Simulation summary

melt-quenched amorphous Ge0.47Sb0.19Se0.34 by r2SCAN+rVV10 (remark: a learned potential made the glass; its conductivities tend to be high) -> amorphous limit of thermal conductivity (Cahill–Pohl) at room temperature 0.38 W m⁻¹ K⁻¹, high-temperature minimum thermal conductivity (Cahill model) 0.39 W m⁻¹ K⁻¹, longitudinal acoustic velocity 3.01 km/s, shear sound velocity 1.70 km/s
Rb2ScSbS4 [P2/m] by PBEsol (remark: doubtful) -> hole eff. mass (directional harmonic avg.) 0.546 m_e
orthorhombic Al2GaN3 [Imm2], +1% biaxial strain in the (001) plane by r2SCAN -> atomic volume 10.8 A^3/atom
orthorhombic F3OSb [Cmcm] by r2SCAN+rVV10 -> hole DOS effective mass 4.6 m_e, effective density of states in the valence band at room temperature 2.5e+20 cm⁻³, ΔE(VB1–VB2) 0.28 eV
DyMoO4 [I41/amd] by MACE-MPA-0 (machine-learned potential) -> atomic volume 14.9 A^3/atom
PdAg5 [Immm] by r2SCAN -> minimum Ag–Ag interatomic distance 2.68 Å, nearest-neighbour Pd–Ag distance 2.77 Å
hexagonal Co2Ga3RhZr3 [P-62m], (10-10)-oriented surface, 6.0 Å film by PBEsol -> average DOS within approximately ±0.2 eV of the Fermi level 1.158 states/eV per atom
monoclinic MnO6PtSb [C2/c] by r2SCAN+U (remark: may be too low, without LO-TO splitting) -> phonon cut-off frequency ν_max 665 1/cm
orthorhombic AsCrTe [Pca2_1], at 300 K by r2SCAN -> phonon thermal conductivity 14 W m⁻¹ K⁻¹, κ_lat without phonon-isotope scattering 14 W m⁻¹ K⁻¹, phonon thermal conductivity for a grain size of 100 nm 6.4 W m⁻¹ K⁻¹, lattice thermal diffusivity (D_lat) 7.8 mm²/s, constant-volume heat capacity 1.79 MJ/(m³ K), anharmonic linewidth/frequency (heat-capacity-weighted, %) 0.48
monoclinic C5H5FBrN [P2_1/m], at 6 GPa by PET-OMat-S+D3(BJ) (machine-learned potential) -> atomic volume 9.3 A^3/atom
monoclinic CdCo4Mg6Si4Zn [Cm], on the lattice of Mg6Ir4ZnCdSi4 by SG4 -> average DOS within approximately ±0.4 eV of the Fermi level 0.497 states/eV per atom
hexagonal CsGe2KPd [P-6m2], -1% biaxial strain in the (10-10) plane by B3LYP -> lowest zone-center optical phonon frequency (negative if imaginary) 17.56 1/cm
C12H20Ge2O2 [P21/c] by r2SCAN + SOC -> valence-band spin splitting 0.00 meV, coefficient α of the SOC-induced valence-band spin splitting 0.00 eV Å, magnitude of the conduction-band spin splitting 0.00 meV, spin-splitting coefficient αCB 0.00 eV Å
Sc6CoIn2 [P-62m] by r2SCAN -> nearest-neighbour Sc–Co distance 2.62 Å, nearest-neighbour Sc–In distance 3.06 Å
SrCaYBiO6 [P-4n2] by r2SCAN -> n-type DOS effective mass 0.88 m_e, NC (300 K) 2.1e+19 cm⁻³, CB1–CB2 separation 0.00 eV, hole effective mass mp* 2.5 m_e, hole DOS effective mass 7.6 m_e, effective density of states in the valence band at room temperature 5.3e+20 cm⁻³
C11b NbSi2 by PBEsol -> atomic volume 14.5 A^3/atom; vs experiment: NbSi2 (P6222): volume = 14.60 Å³/atom (diffraction)